First-principles data

boron phosphide (#194), two-dimensional structure, 3L by vdW-DF-C09 => cleavage energy 0.51 J/m^2
fluorite CdF2 (Fm-3m) by r2SCAN+rVV10 => density 6.47 g/cc, signed distance to the hull of all other phases (positive above) -869 meV per atom, cohesion energy 3.56 eV per atom [lab value: density 6.33 g/cm³ (298 K), cohesive energy 229.8 kcal/mol]
Sr2HfZrO6 (P21/c) by HSE06, of the electrons alone, at long wavelengths => real part of the refractive index 1.986, birefringence 0.008
ThCr2Si2-type BaRu2As2 by SevenNet-l3i5 (machine-learned potential) => V/N 21.9 Å³ per atom
BeHgS2 (P-4m2) by DFT (PBE) (remark: doubtful: the cell and its end members may not have kept one structure) => mixing enthalpy with respect to F-43m HgS and F-43m BeS 96.7 meV per atom
NaLuMgSe3 (#160) by HSE06 hybrid DFT => calculated Eg 3.00 eV
tin nitride (#220) by revPBE+D3(BJ) => electron effective mass 0.17 m₀
bismuth tellurobromide (#62) by r2SCAN+rVV10 => static k value 29.8
MnP-type PdSn by r2SCAN meta-GGA => V/N 19.5 Å³ per atom [lab value: volume 18.74 Å³/atom (diffraction)]
hafnium tungstate (#164) by r2SCANh => total magnetic moment per atom 0.00 μB/atom
ordered Ge0.25Si0.75 (#115), (110) biaxial strain, ε = +1.2% by r2SCAN meta-GGA => lattice constant a 3.891 Å, c-axis lattice parameter 5.552 Å, density 3.100 g/cc, mean NN distance 2.382 Å, shortest Ge nearest-neighbour distance 2.406 Å, longest Ge–neighbour distance in the first coordination sphere 2.406 Å
Mg2ZnP2 (#10) by r2SCAN+rVV10 => density 3.22 g/cc, signed distance to the hull of all other phases (positive above) 19 meV per atom, cohesion energy 3.11 eV per atom
ordered PdGa0.5Al0.5 (#225) by r2SCAN meta-GGA => total magnetic moment per atom 0.00 μB/atom
CsTi2Cu2As3 (#115) by r2SCAN meta-GGA => root mean square Fermi velocity 2.58 10⁵ m/s, ratio of the second-smallest to the smallest plasma frequency 4.3
FeAs2P2 (#20) by r2SCAN meta-GGA => V/N 15.8 Å³ per atom
SrZnBr4 (#141) by r2SCAN+rVV10 => density 3.92 g/cc, signed distance to the hull of all other phases (positive above) 41 meV per atom, cohesion energy 3.27 eV per atom
Ta9O21(PO4) (I-4) by HSE06 hybrid DFT => calculated minimum vertical gap between the valence and conduction bands 4.46 eV, density 7.34 g/cc
Ba3Ho4O9 (R32), gap: HSE06, wavelength: 589, thickness: 500 by PBEsol with independent particles and HSE06's gap, at long wavelengths => static refractive index in the independent-particle approximation 1.99, IPA birefringence Δn(0) in the static limit 0.026
rutile tin dioxide (#136) by r2SCAN meta-GGA => high-frequency dielectric constant ε∞ (r2SCAN) 4.09 [lab value: electronic permittivity 4.1 (approximate value)]
thallium fluoride (#198) by DFT (PBE) => calculated minimum vertical gap between the valence and conduction bands 3.24 eV
Mg2ZnBN3 (#194) by HSE06 hybrid DFT => calculated Eg 2.16 eV
(100)-oriented ordered AgI0.5Br0.5 surface (#129), 8.6 Å thick film by HSE06@PBE => calculated Eg 2.43 eV
ordered Na0.5Li0.5MnF3 (#7) by r2SCAN meta-GGA => formation energy per atom -2.95 eV per atom
Ti2O3(SO4) (#22) by HSE06 hybrid DFT => calculated minimum vertical gap between the valence and conduction bands 4.46 eV